First-principles data

formula, symmetry, case, method, remark, result, expt.
tetragonal PmCuOSe, P4/nmm, -, "PBEsol, harmonic", -, "phonon entropy at 298 K calculated with the PBEsol functional 134.0 J/(mol K); lowest phonon frequency at cell-doubling q-points (PBEsol, negative if imaginary) 28 cm^-1; PBEsol wavenumber of the highest mode at q = 0 with no LO-TO correction 501 cm^-1; average phonon wavenumber in GGA-PBEsol 199 cm^-1; E_ZPE from PBEsol phonons 37.0 meV atom⁻¹; upper-to-lower edge frequency ratio of the lowest phonon band gap (PBEsol, 1 if no gap) 1.66", -
Re, Fm-3m, -, PET-OMAD-S (machine-learned potential), -, average linear thermal expansion coefficient at 300 K 8.155 ppm/°C; Grüneisen constant γ at 300 K 3.270; molar heat capacity at constant pressure and 300 K 24.78 J/(mol K); S(298.15 K) 39.06 J/(mol K), "Re (P63/mmc): Grüneisen parameter = 2.44, standard entropy = 37.2 J/(mol K) (298 K); Re (hcp, P63/mmc): linear thermal expansion coefficient = 6.7 10⁻⁶/K; Re (hexagonal, P63/mmc): heat capacity = 25.7 J/(mol K) (298 K)"
trigonal BeZnS2, P3m1, -, PBEsol, -, molar heat capacity at constant pressure and 300 K 82.96 J/(mol K); S(298.15 K) 90.08 J/(mol K); directionally averaged long-wavelength refractive index 2.386, -
Na, Im-3m, at 2 GPa, PBEsol, -, average linear thermal expansion coefficient at 300 K 29.16 ppm/°C; Grüneisen constant γ at 300 K 0.949; molar heat capacity at constant pressure and 300 K 25.25 J/(mol K); S(298.15 K) 44.19 J/(mol K), "Na (Im-3m) at ambient pressure: linear thermal expansion coefficient = 71 10⁻⁶/K (298 K, CRC Handbook value), Grüneisen parameter = 1.285 (derived from tabulated expansion, bulk modulus, density and specific heat), heat capacity = 27.9 J/(mol K) (323 K, at about 50 C), standard entropy = 51.21 J/(mol K) (298 K)"
wurtzite beryllium oxide (BeO), P63mc, -, PBE, -, lowest ω_opt(Γ) (< 0 if imaginary) 325.1 cm^-1; average linear thermal expansion coefficient at 300 K 4.809 ppm/°C; linear thermal expansion coefficient perpendicular to the c axis at 300 K 4.975 ppm/°C; linear thermal expansivity along c at 300 K 4.479 ppm/°C; Grüneisen constant γ at 300 K 0.983; molar heat capacity at constant pressure and 300 K 26.32 J/(mol K), "linear thermal expansion coefficient = 8.9 10⁻⁶/K (ceramic, 293 to 1273 K), linear thermal expansion coefficient = 7.1 10⁻⁶/K (in the basal plane, 301 to 525 K), linear thermal expansion coefficient = 6.3 10⁻⁶/K (along c, 301 to 525 K), Grüneisen parameter = 1.27 (bromellite, 298 K), heat capacity = 25.76 J/(mol K) (300 K)"
gallium phosphide (GaP), -, -, PBEsol, -, average linear thermal expansion coefficient at 300 K 4.952 ppm/°C; Grüneisen constant γ at 300 K 0.703; molar heat capacity at constant pressure and 300 K 43.76 J/(mol K); S(298.15 K) 52.38 J/(mol K), "linear thermal expansion coefficient = 5.3 10⁻⁶/K (zincblende, single crystal, 300 K, n-type, 1-8e16 cm-3), Grüneisen parameter = 0.76 (high-temperature value, thermal expansion), heat capacity = 44.11 J/(mol K) (298.15 K), standard entropy = 12.5 cal/(mol K) (298 K)"
orthorhombic HfPtSi, Pnma, -, PBEsol, -, lowest ω_opt(Γ) (< 0 if imaginary) 76.93 cm^-1; average linear thermal expansion coefficient at 300 K 7.605 ppm/°C; Grüneisen constant γ at 300 K 2.000; molar heat capacity at constant pressure and 300 K 68.94 J/(mol K); S(298.15 K) 94.14 J/(mol K), -
rock-salt scandium monosulfide (ScS), Fm-3m, -, PBEsol, -, average linear thermal expansion coefficient at 300 K 12.19 ppm/°C; Grüneisen constant γ at 300 K 1.837; molar heat capacity at constant pressure and 300 K 46.34 J/(mol K); S(298.15 K) 53.08 J/(mol K), -
tetragonal ordered InSb0.5As0.5, P-4m2, -, PBEsol, -, average linear thermal expansion coefficient at 300 K 5.307 ppm/°C; Grüneisen constant γ at 300 K 0.605; molar heat capacity at constant pressure and 300 K 48.16 J/(mol K); S(298.15 K) 84.02 J/(mol K), -
orthorhombic KBe2CN3, Cmcm, -, "PET-MAD, harmonic (on a structure that the potential relaxed and DFT didn't)", -, "upper-to-lower edge frequency ratio of the lowest phonon band gap (machine-learning potential, 1 if no gap) 1.01; zero-point energy from a machine-learned potential 120.7 meV atom⁻¹; S_vib (298 K, MLIP) 92.4 J/(mol K); harmonic phonon heat capacity at 298 K calculated with a machine-learned potential 91.0 J/(mol K)", -
cubic calcium hexaboride (CaB6), Pm-3m, -, PET-OMAD-S (machine-learned potential), -, lowest ω_opt(Γ) (< 0 if imaginary) 107.9 cm^-1; average linear thermal expansion coefficient at 300 K 6.020 ppm/°C; Grüneisen constant γ at 300 K 1.161; molar heat capacity at constant pressure and 300 K 98.56 J/(mol K); S(298.15 K) 91.07 J/(mol K), "linear thermal expansion coefficient = 6.48 10⁻⁶/K (CaB6 type), standard entropy = 18.47 cal/(mol K) (298 K)"
trigonal BaGaSiH, P3m1, -, PBEsol, -, lowest ω_opt(Γ) (< 0 if imaginary) 116.8 cm^-1; average linear thermal expansion coefficient at 300 K 12.34 ppm/°C; linear thermal expansion coefficient perpendicular to the c axis at 300 K 8.934 ppm/°C; linear thermal expansivity along c at 300 K 19.14 ppm/°C; Grüneisen constant γ at 300 K 1.182; molar heat capacity at constant pressure and 300 K 76.40 J/(mol K), -
trigonal BAl2As3, P3m1, -, PBEsol, -, S(298.15 K) 150.42 J/(mol K), -
tetragonal LiNiH2, P4/mmm, -, PBEsol, doubtful, average linear thermal expansion coefficient at 300 K 21.98 ppm/°C; Grüneisen constant γ at 300 K 2.081; molar heat capacity at constant pressure and 300 K 58.72 J/(mol K); S(298.15 K) 47.72 J/(mol K), -
A15 trivanadium silicide (V3Si), -, -, PBEsol, -, lowest ω_opt(Γ) (< 0 if imaginary) 91.86 cm^-1; average linear thermal expansion coefficient at 300 K 7.202 ppm/°C; Grüneisen constant γ at 300 K 1.485; molar heat capacity at constant pressure and 300 K 92.96 J/(mol K); S(298.15 K) 97.16 J/(mol K), "linear thermal expansion coefficient = 8 10⁻⁶/K (A15, Cr3Si type), heat capacity = 91.4 J/(mol K) (298.15 K), standard entropy = 97.9 J/(mol K) (cubic, 298 K)"
monoclinic Li3MoO4, Pc, -, "harmonic phonons (r2SCAN+U, with PBEsol+U's Born charges)", -, "ω_upper/ω_lower of the lowest-lying phonon gap (r2SCAN+U, 1 if none) 1.08; phonon zero-point energy E_ZP from r2SCAN with a Hubbard U correction 69.8 meV atom⁻¹; phonon entropy at 298 K calculated with r²SCAN+U 133.6 J/(mol K); phonon heat capacity at 298 K in the harmonic approximation (r2SCAN+U) 150.4 J/(mol K)", -
triclinic ZnFe7O8, P-1, -, "harmonic phonons (r2SCAN+U, with PBEsol+U's Born charges)", -, "ω_upper/ω_lower of the lowest-lying phonon gap (r2SCAN+U, 1 if none) 1; phonon zero-point energy E_ZP from r2SCAN with a Hubbard U correction 52.9 meV atom⁻¹; phonon entropy at 298 K calculated with r²SCAN+U 352 J/(mol K); phonon heat capacity at 298 K in the harmonic approximation (r2SCAN+U) 336 J/(mol K)", -
alpha-Fe2O3, R-3c, -, "harmonic phonons (r2SCAN, with PBE+U's Born charges)", -, "harmonic vibrational entropy at 298 K from r2SCAN 88.0 J/(mol K); lowest cell-doubling phonon frequency (r2SCAN, negative if imaginary) 113 cm^-1; r2SCAN maximum zone-center phonon frequency without the nonanalytic correction 636 cm^-1; mean vibrational frequency from the r²SCAN functional 355 cm^-1; zero-point vibrational energy (ZPVE) from the r2SCAN meta-GGA 65.9 meV atom⁻¹; frequency of the leading phonon instability in r²SCAN (negative, 0 if no mode is unstable) 0 cm^-1", "standard entropy = 87.4 J/(mol K) (from free-energy function at 298.15 K), highest zone-centre phonon = 614 cm⁻¹ (corundum-type alpha, powder, Raman)"
La2CuAuGa4, Amm2, -, "PBEsol, harmonic", -, "ω_upper/ω_lower for the first phonon band gap (PBEsol, 1 if none) 1.07; E_ZPE from PBEsol phonons 23.4 meV atom⁻¹; phonon entropy at 298 K calculated with the PBEsol functional 324.8 J/(mol K); constant-volume heat capacity at 298 K (PBEsol, harmonic approximation) 192.8 J/(mol K)", -
rhombohedral K4BeSb2, R-3m, element: K, "PBEsol, harmonic", -, "ω_upper/ω_lower for the first phonon band gap (PBEsol, 1 if none) 1.22; E_ZPE from PBEsol phonons 24.2 meV atom⁻¹; phonon entropy at 298 K calculated with the PBEsol functional 315.0 J/(mol K); constant-volume heat capacity at 298 K (PBEsol, harmonic approximation) 165.2 J/(mol K); average K vibrational frequency (PBEsol) 92 cm^-1; DFT-PBEsol per-axis ⟨u²⟩^(1/2) of K at T = 298 K 0.200 Å", -
orthorhombic trisodium phosphate (Na3PO4), Pnma, -, "a learned potential, harmonic, at constant volume, on a structure that the potential relaxed and DFT didn't", -, harmonic phonon heat capacity at 298 K calculated with a machine-learned potential 144.8 J/(mol K), Na3PO4 (P-421c): heat capacity = 150 J/(mol K) (298 K)
bcc rubidium (Rb), -, external pressure of 6 GPa, PET-OMAD-S (machine-learned potential), -, average linear thermal expansion coefficient at 300 K 2.117 ppm/°C; Grüneisen constant γ at 300 K 0.135; molar heat capacity at constant pressure and 300 K 24.71 J/(mol K); S(298.15 K) 55.20 J/(mol K), "Rb (Im-3m) at ambient pressure: linear thermal expansion coefficient = 90 10⁻⁶/K (295 K); Rb (bcc, Im-3m) at ambient pressure: Grüneisen parameter = 1.48, heat capacity = 7.36 cal/(mol K); Rb (cubic, Im-3m) at ambient pressure: standard entropy = 77 J/(mol K) (298 K)"
Ni3Ga, P63/mmc, "double counting: fixed, kelvin: 600", PBEsol+DMFT at 600 K with a fixed double counting, -, "magnetic-ion character at the poorer band edge in DMFT, set to 0 if gapless or if a wide band determines the gap 0.0 %; electronic heat capacity coefficient by DMFT 24.4 mJ/(mol K²)", "Ni3Ga (Cu3Au type, Pm-3m): Sommerfeld coefficient = 24 mJ/(mol K²)"
rhombohedral Li2Ti2CO2, R-3m, -, "PBEsol, harmonic", -, "ω_upper/ω_lower for the first phonon band gap (PBEsol, 1 if none) 1.05; E_ZPE from PBEsol phonons 79.6 meV atom⁻¹; phonon entropy at 298 K calculated with the PBEsol functional 93.8 J/(mol K); constant-volume heat capacity at 298 K (PBEsol, harmonic approximation) 122.5 J/(mol K)", -